TaNiGa in P-6m2 by MACE-MPA-0 (machine-learned potential) => lowest ω_opt(Γ) (< 0 if imaginary) 100.8 cm^-1
CsCl-type ZrRu by r2SCAN => Tc using a Morel–Anderson pseudopotential μ* of 0.10 0.00 K, Tc using a Morel–Anderson pseudopotential μ* of 0.16 0.00 K
silver bismuth diselenide (AgBiSe2) in Fdd2 by r2SCAN shifted to the HSE06 gap + SOC => RI at 589 nm (along a) 4.33, n (E ∥ b, λ = 589 nm) 4.57, refractive index n in the crystallographic c direction at λ = 589 nm 4.46
BaCu2CrS4 in I222 by r2SCAN => average electron effective mass 13.00 m0
cobalt monoaluminide (CoAl) in P6/mmm by r2SCAN => calculated density 5.027 g/cm3, average nearest-neighbour interatomic distance 2.460 angstrom, a-axis lattice constant 4.880 angstrom, c lattice constant 4.129 angstrom, ⟨dNN⟩ (Co site, 10-fold coordination) 2.464 angstrom [experimental value: CoAl (B2, Pm-3m): density 6.14 g/cm³ (from lattice parameters)]
CrPt2Cu in P4/mmm by r2SCAN + SOC => orbital moment per Cr atom (M ∥ c) 0.049 μB, orbital contribution to the Cr magnetic moment with spins oriented along the a axis 0.084 μB, orbital contribution to the Pt magnetic moment with spins oriented along the a axis 0.048 μB
ZnGaON in Pca21, C_N by r2SCAN with HSE06 band edges => PL FWHM (300 K, hole capture, initial charge -1) 0.42 eV
TlAgFeCl5 in C2/c by r2SCAN+U+rVV10 shifted to the HSE06 gap => calculated absorption onset energy minus bandgap 0.01 eV, direct absorption coefficient at 589 nm 7.2 per μm, ideal solar cell efficiency for a 0.5 μm thick absorber with direct absorption only 22.5 %
BaAc2NpN5 in Immm by r2SCAN => average QTAIM atomic volume of Ba 26.5 Å³, average QTAIM atomic volume of Ac 23.4 Å³, average QTAIM atomic volume of Np 13.8 Å³, average QTAIM atomic volume of N 16.0 Å³
K2HgPt(CN)6·2H2O in P21/c by r2SCAN+rVV10 shifted to the HSE06 gap => n (E ∥ b, λ = 589 nm) 1.70, refractive index at 589 nm nearly normal to the ab plane 1.75, n (λ = 589 nm, E at 7° to a) 1.87
TaMo3 in P4/mmm by r2SCAN => compression modulus 257 GPa
TaWSe4 in Pm by r2SCAN+rVV10 => conduction-band mass along the layers 1.6 m0, electron density-of-states effective mass 1.0 m0, effective DOS Nc (T = 300 K) 2.5e+19 per cm³, splitting between the lowest CB and the next like-spin CB 1.93 eV, mh* 1.1 m0, in-plane hole effective mass m*h,∥ 0.76 m0
Hg2ZnTe3 in Cc by HSE06 + SOC => conductivity-to-relaxation-time ratio (undoped, most conductive direction, 300 K) 0.00072 ×10¹⁸ per Ω m s, conductivity-to-relaxation-time ratio (undoped, most conductive direction, 600 K) 0.071 ×10¹⁸ per Ω m s, conductivity-to-relaxation-time ratio (undoped, most conductive direction, 900 K) 0.39 ×10¹⁸ per Ω m s, relaxation-time-normalized conductivity at 300 K (undoped, second-highest principal value) 0.00070 ×10¹⁸ per Ω m s, relaxation-time-normalized conductivity at 600 K (undoped, second-highest principal value) 0.070 ×10¹⁸ per Ω m s, relaxation-time-normalized conductivity at 900 K (undoped, second-highest principal value) 0.38 ×10¹⁸ per Ω m s
GST-124 (GeSb2Te4) in R3m by GW (G₀W₀@HSE06) => calculated bandgap energy 0.4 eV
B20 PtAl, under biaxial strain of +1.6% in the (111) plane by optPBE-vdW => lowest ω_opt(Γ) (< 0 if imaginary) 81.60 cm^-1
Mg2Ir2Zn3 in C2/m by r2SCAN => density of states at the Fermi energy including spin-orbit interaction 0.25 per eV per atom, cohesive energy including spin-orbit coupling 3.25 eV/atom
BaCF in C2/m, under biaxial strain of +1.2% in the (001) plane by PET-MAD-S 1.6 (machine-learned potential) => atomic volume 22 Å³/atom
Cr3H9S2O15 in P1 by r2SCAN+U+rVV10 => conduction-band mass along the layers 8.2 m0, electron density-of-states effective mass 4.8 m0, effective DOS Nc (T = 300 K) 2.6e+20 per cm³, splitting between the lowest CB and the next like-spin CB 0.09 eV, mh* 48 m0, in-plane hole effective mass m*h,∥ 43 m0
gamma-magnesium silver antimonide by r2SCAN (remark: without LO-TO splitting) => highest optical phonon frequency at Γ 204 cm^-1
ScRhF6 in R-3, Zn_Sc by r2SCAN with HSE06 band edges (remark: further charges may be stable) => (0/1-) defect level above the top of the valence band 1.74 eV, (0/1-) defect level below the bottom of the conduction band 2.58 eV
Pt9In2Ga in P4/mmm by r2SCAN => NN Pt–Ga separation 2.74 angstrom, shortest Pt–Pt bond length 2.74 angstrom, NN Pt–In separation 2.82 angstrom
K3NaTh2O6 in C2/c, at 300 K by r2SCAN => lattice thermal conductivity along the a axis within a single 100 nm grain 1.6 W/(m K), intragranular κ_lat along the b axis (grain size 100 nm) 1.6 W/(m K), single-grain lattice thermal conductivity κl (c axis, 100 nm grain) 1.1 W/(m K)
La3Bi in Pm-3m by r2SCAN+rVV10 => avg. Bader charge (La) 0.56 e, avg. Bader charge (Bi) -1.68 e
In3Al5O12 in Ia-3d by r2SCAN => electron density-of-states effective mass 0.31 m0, effective DOS Nc (T = 300 K) 4.3e+18 per cm³, ΔE to next CB 1.91 eV, mh* 14 m0, hole DOS effective mass 21 m0, NV (300 K) 2.4e+21 per cm³
YRh2Ga2 in Cmme by PBEsol => average DOS within approximately ±0.4 eV of the Fermi level 0.509 states/eV per atom
Pt2B in Fm-3m by PBEsol => atomic volume 13 Å³/atom
NiGaO3 in P-1 by r2SCAN+U and HSE06 => frequency of the highest polar LO mode 715 cm^-1
Zr2Co12P7 in P-6, (12-31) surface, ending in P over 2 P by r2SCAN => WF 4.5 eV
Hf3CoIrCuAl3 in P-6 by r2SCAN => shear modulus G 86.3 GPa, Young's modulus of elasticity 219 GPa, Poisson ratio (ν) 0.27, calculated density 10.7 g/cm3, modulus of hydrostatic compression 158 GPa, universal anisotropy index A^U 0.94
Rb2Al2Se3S in P1, under 3 GPa pressure by HSE06 => longest Al–neighbour distance in the first coordination sphere 2.378 angstrom, dilatation ΔV/V -14.20 %
LiDyO2 in Pnma by r2SCAN => atomic volume 12 Å³/atom [experimental value: LiDyO2 (P21/c): volume 13.18 Å³/atom (diffraction)]
Al0.8Si0.2O1.6/InGaAs2 stack by r2SCAN with hybrid band edges (remark: a learned potential made the glass; this method failed its lab check) => conduction-edge offset (barrier for electrons) 3.652 eV, valence-edge offset (barrier for holes) 3.361 eV